First-principles data

| compound | symmetry | case | functional | result | experimental value |
|---|---|---|---|---|---|
| KAu(IO3)4 | C2 | - | r2SCAN | isochoric molar heat capacity at 50 K 103 J/(mol K); isochoric molar heat capacity at 100 K 193 J/(mol K); isochoric molar heat capacity at 200 K 293 J/(mol K); isochoric molar heat capacity at 298 K 349 J/(mol K); isochoric molar heat capacity at 600 K 416 J/(mol K); isochoric molar heat capacity at 1000 K 436 J/(mol K) | - |
| K2ZnSi2O6 | C2221 | - | r2SCAN | S_vib at 50 K 21 J/(mol K); S_vib at 100 K 70 J/(mol K); S_vib at 200 K 160 J/(mol K); S_vib at 298 K 230 J/(mol K); S_vib at 600 K 386 J/(mol K); S_vib at 1000 K 516 J/(mol K) | - |
| YAgP2S6 | P-31c | - | r2SCAN+rVV10 | isochoric molar heat capacity at 50 K 66 J/(mol K); isochoric molar heat capacity at 100 K 125 J/(mol K); isochoric molar heat capacity at 200 K 188 J/(mol K); isochoric molar heat capacity at 298 K 215 J/(mol K); isochoric molar heat capacity at 600 K 239 J/(mol K); isochoric molar heat capacity at 1000 K 246 J/(mol K) | - |
| FePd6In | P4/mmm | - | r2SCAN | hull distance 17 meV per atom; cohesive energy (E_coh) 4.27 eV atom⁻¹; density of states at the Fermi level 0.58 per eV per atom; unrenormalized Sommerfeld coefficient γ0 10.96 mJ/(mol K²); crystal density 11.06 g cm⁻³ | - |
| Cu3Au-type SnNi3 | - | - | PBEsol+DMFT | Sommerfeld coefficient 9.016 mJ/(mol K²) | SnNi3 (P63/mmc): Sommerfeld coefficient = 9 mJ/(mol K²) (from the heat capacity, on a polycrystal) |
| CuIn2SeS3 | P1 | - | r2SCAN | hull distance 96 meV per atom; cohesive energy (E_coh) 3.41 eV atom⁻¹; density of states at the Fermi level 0.50 per eV per atom; unrenormalized Sommerfeld coefficient γ0 8.19 mJ/(mol K²); crystal density 4.59 g cm⁻³ | - |
| HfTaMn | Imma | - | r2SCAN | hull distance 38 meV per atom; cohesive energy (E_coh) 5.91 eV atom⁻¹; density of states at the Fermi level 0.78 per eV per atom; unrenormalized Sommerfeld coefficient γ0 5.55 mJ/(mol K²); crystal density 13.25 g cm⁻³; formation energy E_f calculated with spin–orbit coupling (SOC) -0.068 eV atom⁻¹ | - |
| La3Ir4Zn4 | Immm | - | r2SCAN | hull distance 62 meV per atom; cohesive energy (E_coh) 4.78 eV atom⁻¹; density of states at the Fermi level 0.38 per eV per atom; unrenormalized Sommerfeld coefficient γ0 9.8 mJ/(mol K²); crystal density 11.08 g cm⁻³; formation energy E_f calculated with spin–orbit coupling (SOC) -0.565 eV atom⁻¹ | - |
| Co2NiCu2 | R-3m | - | PBEsol+DMFT | Sommerfeld coefficient 74.45 mJ/(mol K²) | - |
| BaSeO3 | P21/m | - | r2SCAN | S_vib at 50 K 16.5 J/(mol K); S_vib at 100 K 48.5 J/(mol K); S_vib at 200 K 99.0 J/(mol K); S_vib at 298 K 136.0 J/(mol K); S_vib at 600 K 212.5 J/(mol K); S_vib at 1000 K 273.5 J/(mol K) | standard entropy = 145.6 J/(mol K) (single crystal, 298 K, derived from solubility and formation enthalpy) |
| Zr5Co2In4 | Pbam | - | r2SCAN | hull distance 0.0 meV per atom; cohesive energy (E_coh) 4.75 eV atom⁻¹; density of states at the Fermi level 0.31 per eV per atom; unrenormalized Sommerfeld coefficient γ0 8.1 mJ/(mol K²); crystal density 7.89 g cm⁻³ | - |
| Ba3MnS5 | I4/mcm | - | r2SCAN+rVV10 | S_vib at 50 K 49.5 J/(mol K); S_vib at 100 K 132.3 J/(mol K); S_vib at 200 K 252.9 J/(mol K); S_vib at 298 K 333.9 J/(mol K); S_vib at 600 K 485.1 J/(mol K); S_vib at 1000 K 598.5 J/(mol K) | - |
| Mg2NiRh | P4/mmm | - | r2SCAN | hull distance 41 meV per atom; cohesive energy (E_coh) 3.68 eV atom⁻¹; density of states at the Fermi level 0.38 per eV per atom; unrenormalized Sommerfeld coefficient γ0 3.56 mJ/(mol K²); crystal density 6.13 g cm⁻³ | - |
| Ba6InI5 | C2/m | - | r2SCAN+rVV10 | hull distance 0.0 meV per atom; cohesive energy (E_coh) 3.39 eV atom⁻¹; density of states at the Fermi level 0.42 per eV per atom; unrenormalized Sommerfeld coefficient γ0 11.8 mJ/(mol K²); crystal density 5.00 g cm⁻³; formation energy E_f calculated with spin–orbit coupling (SOC) -1.446 eV atom⁻¹ | - |
| Yb3Si5 | P-62m | - | r2SCAN | hull distance 10 meV per atom; cohesive energy (E_coh) 4.27 eV atom⁻¹; density of states at the Fermi level 0.86 per eV per atom; unrenormalized Sommerfeld coefficient γ0 16.16 mJ/(mol K²); crystal density 6.93 g cm⁻³; formation energy E_f calculated with spin–orbit coupling (SOC) -0.617 eV atom⁻¹ | formation enthalpy = -330 kJ/mol (298 K, Knudsen effusion mass spectrometry and weight loss) |
| Zr5MnSb2 | I4/mcm | - | PBEsol+DMFT | Sommerfeld coefficient 31.648 mJ/(mol K²) | - |
| TiV2C2 | R-3m | double counting: fixed, bands: r2scan, kelvin: 600 | r2SCAN+DMFT at 600 K with a fixed double counting | magnetic-ion character at the poorer band edge in DMFT, set to 0 if gapless or if a wide band determines the gap 0.00 %; electronic heat capacity coefficient by DMFT 4.15 mJ/(mol K²) | - |
| Ca2LaTaN4 | Pmn21 | - | r2SCAN | S_vib at 50 K 15.2 J/(mol K); S_vib at 100 K 49.6 J/(mol K); S_vib at 200 K 119.2 J/(mol K); S_vib at 298 K 176.8 J/(mol K); S_vib at 600 K 299.2 J/(mol K); S_vib at 1000 K 396.8 J/(mol K) | - |
| PdO2F | C2221 | lattice fixed to that of NiO2F | PBEsol+DMFT | Sommerfeld coefficient 12.204 mJ/(mol K²) | - |
| La5CoGe2 | Pbam | - | r2SCAN | hull distance 8 meV per atom; cohesive energy (E_coh) 4.61 eV atom⁻¹; density of states at the Fermi level 0.57 per eV per atom; unrenormalized Sommerfeld coefficient γ0 10.72 mJ/(mol K²); crystal density 6.54 g cm⁻³ | - |
| MoZn4In7Sn4Sb15I | P1 | - | a learned potential, harmonic, at constant volume, without any electrons' part, on a structure that the potential relaxed and DFT didn't | lattice specific heat Cv at 298 K (harmonic phonons, ML potential) 771 J/(mol K) | - |
| Nb2Ni7 | C2/m | - | r2SCAN | hull distance 8 meV per atom; cohesive energy (E_coh) 5.29 eV atom⁻¹; density of states at the Fermi level 0.66 per eV per atom; unrenormalized Sommerfeld coefficient γ0 14.04 mJ/(mol K²); crystal density 9.27 g cm⁻³ | - |
| Ba4Pt3Zn | Pmm2 | - | r2SCAN | hull distance 54 meV per atom; cohesive energy (E_coh) 4.05 eV atom⁻¹; density of states at the Fermi level 0.50 per eV per atom; unrenormalized Sommerfeld coefficient γ0 9.44 mJ/(mol K²); crystal density 8.02 g cm⁻³; formation energy E_f calculated with spin–orbit coupling (SOC) -0.672 eV atom⁻¹ | - |
| DySe2 | P4/nmm | - | r2SCAN | hull distance 34 meV per atom; density of states at the Fermi level 0.13 per eV per atom; unrenormalized Sommerfeld coefficient γ0 0.93 mJ/(mol K²); crystal density 7.80 g cm⁻³ | - |
| monticellite (CaMgSiO4) | Pnma | - | r2SCAN, quasi-harmonic to first order, at constant pressure, with the electrons' part, if any | constant-pressure heat capacity Cp at 300 K computed with the r2SCAN functional 123.2 J/(mol K) | heat capacity = 29.45 cal/(mol K) (monticellite, 298 K) |
| LaPdAl4 | Cmcm | - | r2SCAN | hull distance 39 meV per atom; cohesive energy (E_coh) 4.37 eV atom⁻¹; density of states at the Fermi level 0.33 per eV per atom; unrenormalized Sommerfeld coefficient γ0 4.74 mJ/(mol K²); crystal density 5.01 g cm⁻³ | - |
| Ba14Rh3Au6 | Cm | - | r2SCAN | hull distance 26 meV per atom; cohesive energy (E_coh) 3.34 eV atom⁻¹; density of states at the Fermi level 0.62 per eV per atom; unrenormalized Sommerfeld coefficient γ0 33.8 mJ/(mol K²); crystal density 6.39 g cm⁻³; formation energy E_f calculated with spin–orbit coupling (SOC) -0.491 eV atom⁻¹ | - |
| Cu2TaSe4 | P-42m | - | r2SCAN+rVV10 | hull distance 89 meV per atom; cohesive energy (E_coh) 4.40 eV atom⁻¹; density of states at the Fermi level 0.60 per eV per atom; unrenormalized Sommerfeld coefficient γ0 9.87 mJ/(mol K²); crystal density 6.15 g cm⁻³; formation energy E_f calculated with spin–orbit coupling (SOC) -0.488 eV atom⁻¹ | - |
| Li2CrZr2S6 | C2/m | - | r2SCAN | hull distance 32 meV per atom; cohesive energy (E_coh) 4.83 eV atom⁻¹; density of states at the Fermi level 0.26 per eV per atom; unrenormalized Sommerfeld coefficient γ0 6.8 mJ/(mol K²); crystal density 3.54 g cm⁻³ | - |
| SrSnSSe | Pmm2 | - | PET-OMAD-S (machine-learned potential) | minimum optical phonon frequency ω_min at the Γ point (imaginary modes negative) 19.51 1/cm; mean linear thermal expansivity at 300 K 12.49 ppm/°C; overall Grueneisen parameter (T = 300 K) 1.108; Cp (300 K) 97.72 J/(mol K); entropy at 298.15 K 166.00 J/(mol K) | - |
| La2Zn2Sn3 | Cmcm | - | r2SCAN | hull distance 66 meV per atom; cohesive energy (E_coh) 3.54 eV atom⁻¹; density of states at the Fermi level 0.22 per eV per atom; unrenormalized Sommerfeld coefficient γ0 3.71 mJ/(mol K²); crystal density 6.98 g cm⁻³; formation energy E_f calculated with spin–orbit coupling (SOC) -0.602 eV atom⁻¹ | - |
| ZrAsSe | Immm | - | r2SCAN | hull distance 0.0 meV per atom; cohesive energy (E_coh) 4.97 eV atom⁻¹; density of states at the Fermi level 0.13 per eV per atom; unrenormalized Sommerfeld coefficient γ0 0.96 mJ/(mol K²); crystal density 6.57 g cm⁻³ | - |